Computed values

At the GW (G₀W₀@r2SCAN) level, NaPrSe2O8 (P-1) (remark: 4f levels left out) shows a calculated min. direct gap of 7.19 eV, a renormalisation factor Z at the valence-band maximum of 0.78 and a QP weight at the CBM of 0.84.
At the r2SCAN level, GaNbY (P4/nmm) shows a compression modulus of 88 GPa.
At the r2SCAN level, MoZr2 (Fd-3m) shows a principal EFG component V_zz at the Mo site of -4.41 ×10²¹ V/m², a η_Q(Mo) of 0.00, a size of the Mo NMR quadrupolar coupling C_Q of 2.34 MHz and a highest pure quadrupole resonance frequency of molybdenum of 0.703 MHz.
At the r2SCAN level, In4Pt4Y3 (Immm) shows a lightness (L*) of 76, a CIE 1976 a* coordinate of 1, a b* value of -1 and a CIELAB chroma C* of 1.
According to r2SCAN+SOC, PbSi6C (P3m1) has a calculated bandgap energy of 0.00 eV.
According to r2SCAN+U+rVV10, NaCuSO4F (C2/c) has a compression modulus of 65 GPa.
At the r2SCAN level, Al3Pd2U (P6/mmm) shows a real part of the relative permittivity at 633 nm of -1.9 and an imaginary part of the dielectric function at 633 nm of 15.
According to r2SCAN, PaRuZn2 (P21/m) has a lightness (L*) of 78, a CIE 1976 a* coordinate of 2, a b* value of 3 and a CIELAB chroma C* of 3.
According to r2SCAN+rVV10, Hg3BeTe4 (P-43m) has an E_form of -0.21 eV/atom.
According to r2SCAN, Ir3Ti2Hf3 (P63/mcm) has an abs(m_spin) on Ti (SOC) of 0.24 μB.
At the r2SCAN+rVV10 shifted to the HSE06 gap level, NiAu2(CN)8·8H2O (P-1) shows a long-wavelength index of refraction of 1.61, an electronic contribution to the dielectric constant of 2.58, an index of refraction at 589 nm of 1.62, a birefringence Δn at long wavelengths of 0.197, an optical birefringence at 589 nm of 0.208 and a reciprocal dispersive power of 49.
Experimentally, Cs3Sb2Cl9 (P321) has an optical gap of 2.86 eV (single crystal, 295 K, UV-vis absorption edge). At the G₀W₀@r2SCAN level, α-Cs3Sb2Cl9 (P321) (on the r2SCAN+rVV10 structure) shows a calculated bandgap energy of 3.90 eV.